formula & space group & case & functional & remark & result & lab value \\
\hline
Sr$_4$As$_2$O & I4/mmm, no. 139 & - & GW (G₀W₀@r²SCAN) & - & calculated smallest valence-to-conduction band separation at the same k-point 2.46 eV; Z factor at the valence band edge 0.76; Z(CBM) 0.79; calculated electronic band gap E$_g$ with SOC included 2.32 eV; calculated minimum direct band gap with spin-orbit coupling 2.38 eV & - \\
Sr$_2$SH$_2$ & P$\bar{3}$m1, no. 164 & - & r²SCAN & - & direction-averaged hole mass m$_h$ (harmonic mean) 0.580 m_e; median energy of optical transitions 7.095 eV & - \\
Y$_2$InTe$_4$ & Fd$\bar{3}$m, no. 227 & - & r²SCAN+rVV10 & - & abs. cross section per particle volume (small sphere in water, 400–700 nm) 8.6 μm²/μm³; abs. cross section per particle volume (small sphere in water, 700–1350 nm) 4.8 μm²/μm³ & - \\
YV$_2$Al$_{20}$ & Fd$\bar{3}$m, no. 227 & - & r²SCAN & - & imaginary part of the interband dielectric function at 0.5 eV 147; imaginary part of the interband dielectric function at 0.75 eV 125; imaginary part of the interband dielectric function at 1 eV 94; imaginary part of the interband dielectric function at 1.25 eV 62; imaginary part of the interband dielectric function at 1.5 eV 43; imaginary part of the interband dielectric function at 2 eV 28 & - \\
La$_3$Pd$_3$Cu & C2/m, no. 12 & - & r²SCAN & - & E$_f$ -0.7 eV atom⁻¹ & - \\
BiReO5 & P-1 & - & rev-vdW-DF2 & - & atomic volume 16 A^3/atom & - \\
C$_6$Cl$_4$O$_2$ & P2$_1$/c, no. 14 & P = 4.5 GPa & vdW-DF-C09 & - & atomic volume 13 A^3/atom & C6Cl4O2 (P21/c) at ambient pressure: volume 17.01 Å³/atom (100 K, diffraction) \\
Na$_4$LiCe$_3$Se$_8$ & R$\bar{3}$m, no. 166 & - & r²SCAN+rVV10 & without LO-TO splitting & top zone-centre optical mode 222 cm^-1 & - \\
amorphous Sc2O3 & - & N on O's site, mean over sites & HSE06 & this method failed its lab check; a learned potential made the glass & effective Hubbard U in charge state 0 -0.34 eV & - \\
La7Rh3 & P63mc & - & r²SCAN & - & phonon energy at 50% accumulation of the 77 K electrical resistivity 6.9 meV & - \\
zinc-blende GaAs & F-43m & N on As's site next to Zn on Ga's site & HSE06 & - & total magnetic moment in charge state -1 0 μB & - \\
BiGaTe & Cm & - & r²SCAN+rVV10 & without LO-TO splitting & top zone-centre optical mode 233 cm^-1 & - \\
TlNpH$_2$Br$_8$ & P$\bar{1}$, no. 2 & - & r²SCAN+rVV10 & - & number of 6s electrons per thallium atom in filled states 2.0; occupied Tl 6s band center relative to the valence band maximum -3.24 eV; number of 6p electrons per thallium atom in filled states 0.8; number of 6d electrons per neptunium atom in filled states 2.4; number of 5f electrons per neptunium atom in filled states 3.8; occupied Np 5f band center relative to the valence band maximum -0.97 eV & - \\
NdScSi & I4/mmm, no. 139 & - & r²SCAN & 4f moments left out & largest atom-resolved magnetic moment 0.25 μB; magnetic polarization J 0.16 T; abs((N_↑ − N_↓)/(N_↑ + N_↓)) at E$_F$ 44 %; energy of the lowest non-ferromagnetic order relative to the ferromagnetic state 13 meV per magnetic atom & - \\
rosiaite-type CaSb$_2$O$_6$ & - & (10$\bar{1}$1)-oriented surface, O termination above O and Sb & r²SCAN & - & γ$_{surf}$ 1.1 J m-2 & - \\
a-Si$_{0.76}$Ca$_{0.24}$O$_{1.324}$N$_{0.291}$ & - & - & r²SCAN+rVV10 & a learned potential made the glass; this method failed its lab check; its conductivities tend to be low & Allen-Feldman thermal conductivity at 100 K 0.441 W/(m·K); Allen-Feldman thermal conductivity at 150 K 0.620 W/(m·K); Allen-Feldman thermal conductivity at 200 K 0.744 W/(m·K); Allen-Feldman thermal conductivity at 250 K 0.834 W/(m·K); Allen-Feldman thermal conductivity at 400 K 0.991 W/(m·K); Allen-Feldman thermal conductivity at 500 K 1.05 W/(m·K) & - \\
Ba4TeSe3 & Pmmm & - & r²SCAN+rVV10 & - & m*$_h$,b 0.65 m_e; effective hole mass parallel to a 0.71 m_e; m$_h$* along c 1.0 m_e & - \\
RbNa$_2$Sc$_3$S$_6$ & Cm, no. 8 & - & HSE06 & - & min. optical phonon freq. at Γ (imag. as negative) 87.88 cm^-1 & - \\
LiI & Fm$\bar{3}$m, no. 225 & - & SCAN & - & bulk modulus K 22 GPa & bulk modulus 17.26 GPa (NaCl structure, ultrasonic) \\
NbMo$_3$CN$_3$ & P3m1, no. 156 & +2.4% biaxial strain parallel to (0001), zero out-of-plane strain & r²SCAN & - & mean nearest-neighbor separation 2.194 angstrom; d$_{min}$(Nb–first shell) 2.270 angstrom; longest center-to-vertex distance in the Nb coordination polyhedron 2.276 angstrom & - \\
9R-BaSiO$_3$ & - & - & r²SCAN & - & dω_max/dP 4.8 cm-1/GPa; mode Grüneisen parameter γ(ω$_{max}$) 0.88; γ$_{min}$ for phonon modes with ω ≥ 50 cm-1 0.46; volumetric elastic modulus 148 GPa & - \\
Nb3Sn on AlN(0001) & - & - & r²SCAN with HSE06 band edges & this method failed its lab check & Schottky barrier height for electrons 2.43 eV; Schottky barrier height for holes 3.18 eV & - \\
CrGeSe$_3$ & R$\bar{3}$, no. 148 & - & r²SCAN+rVV10 & - & vib. free energy (50 K) 32 meV/atom; vib. free energy (100 K) 29 meV/atom; vib. free energy (200 K) 10 meV/atom; vib. free energy (298 K) -19 meV/atom; vib. free energy (600 K) -151 meV/atom; vib. free energy (1000 K) -385 meV/atom & - \\
CsTl$_2$F$_3$ & Pmc2$_1$, no. 26 & - & r²SCAN+rVV10 & - & Bader partial charge averaged over Cs sites 0.90 e; Bader partial charge averaged over Tl sites 0.75 e; Bader partial charge averaged over F sites -0.80 e & - \\
pyrite-type SiN$_2$ & - & - & r²SCAN & - & shear modulus G 369 GPa; E 820 GPa; Poisson's ratio 0.11; mass density 4.26 g/cm³; bulk modulus 352 GPa; A^U 0.08 & bulk modulus 354 GPa \\
Pb$_2$As$_2$O$_7$ & C2/m, no. 12 & - & r²SCAN & - & energy above hull (E$_{hull}$) 41 meV/atom; energy of cohesion 4.23 eV atom⁻¹; mass density 6.18 g/cm³; formation energy E$_f$ calculated with spin–orbit coupling (SOC) -1.322 eV atom⁻¹ & Pb2As2O7 (phase not stated): density 6.85 g/cm³ (288 K) \\
ZB InP & - & Be dopant on an In site next to a Be dopant on an In site & r²SCAN & the host may rearrange around Be_In–Be_In(0) & ε(2-/0) − E$_v$ 0.12 eV & - \\
ordered In$_{0.875}$Al$_{0.125}$Sb & R3m, no. 160 & - & r²SCAN+rVV10 & - & atomic volume 34 A^3/atom & - \\
Ag$_2$ScInO$_4$ & P$\bar{3}$m1, no. 164 & T/K = 600 & r²SCAN & - & median free path ℓ of the phonons that carry heat 27 nm; median v$_g$ of heat-carrying phonons 3.2 km/s; median phonon lifetime (heat-carrying modes) 8.3 ps & - \\
CaFe$_2$Si$_4$O$_{12}$ & C2, no. 5 & - & r²SCAN+U & - & electron effective mass along c 24 m_e & - \\
ordered Cd$_{0.5}$Zn$_{0.5}$Te & I$\bar{4}$2d, no. 122 & - & r²SCAN+rVV10 & - & vib. free energy (50 K) 20 meV/atom; vib. free energy (100 K) 12 meV/atom; vib. free energy (200 K) -16 meV/atom; vib. free energy (298 K) -57 meV/atom; vib. free energy (600 K) -224 meV/atom; vib. free energy (1000 K) -507 meV/atom & - \\
SiS2 & Ibam & - & PBEsol & - & min. optical phonon freq. at Γ (imag. as negative) -54.67 cm^-1 & - \\